monoclinic K₂NbI₄Br₂ in C2/m; DFT-HSE06; magnitude of the largest Nb magnetic moment within atomic spheres: 0.69 μB
rhombohedral LiNi₂AtO₆ in R3; DFT-HSE06; magnitude of the largest Ni magnetic moment within atomic spheres: 1.70 μB
tetragonal Cs₃VCl₇ in P4/mbm; DFT-HSE06; magnitude of the largest V magnetic moment within atomic spheres: 0.94 μB
monoclinic KSrMnBr₅ in C2/c; DFT-HSE06; magnitude of the largest Mn magnetic moment within atomic spheres: 4.44 μB
orthorhombic CrRhO₄ in Cmmm; DFT-HSE06; magnitude of the largest Cr magnetic moment within atomic spheres: 1.95 μB; magnitude of the largest Rh magnetic moment within atomic spheres: 0.51 μB; magnitude of the largest O magnetic moment within atomic spheres: 0.20 μB
LiCrMo2O8 in P-1; DFT-HSE06; magnitude of the largest Cr magnetic moment within atomic spheres: 2.41 μB [lab value: ordered moment = 2.3 μB (for Cr, low-temperature neutron diffraction)]
monoclinic BaV(AsO₄)₂ in C2/m; DFT-HSE06; magnitude of the largest V magnetic moment within atomic spheres: 0.79 μB
monoclinic RbMn₂Br₆ in C2/m; DFT-HSE06; magnitude of the largest Mn magnetic moment within atomic spheres: 4.26 μB
monoclinic FeUI₆ in C2/m; DFT-HSE06; magnitude of the largest Fe magnetic moment within atomic spheres: 3.67 μB; magnitude of the largest U magnetic moment within atomic spheres: 2.04 μB
monoclinic CuMnAm₂O₆ in P2₁/c; DFT-HSE06; magnitude of the largest Am magnetic moment within atomic spheres: 5.38 μB; magnitude of the largest Mn magnetic moment within atomic spheres: 2.70 μB; magnitude of the largest Cu magnetic moment within atomic spheres: 0.76 μB
monoclinic Rb₂VI₄Cl₂ in C2/m; DFT-HSE06; magnitude of the largest V magnetic moment within atomic spheres: 1.01 μB
monoclinic GeVO₂ in C2/m; DFT-HSE06; magnitude of the largest V magnetic moment within atomic spheres: 1.50 μB
rhombohedral CsCo₂AsBr₈ in R3̄; DFT-HSE06; magnitude of the largest Co magnetic moment within atomic spheres: 2.58 μB
rhombohedral Li₆AgF₁₂ in R3̄; DFT-HSE06; magnitude of the largest F magnetic moment within atomic spheres: 0.16 μB
Ag3PbCl2F6 in C2/m; DFT-HSE06; magnitude of the largest Ag magnetic moment within atomic spheres: 0.34 μB; magnitude of the largest Cl magnetic moment within atomic spheres: 0.12 μB
SrBiFeO4 in P21/m; DFT-HSE06; magnitude of the largest Fe magnetic moment within atomic spheres: 3.73 μB; magnitude of the largest O magnetic moment within atomic spheres: 0.23 μB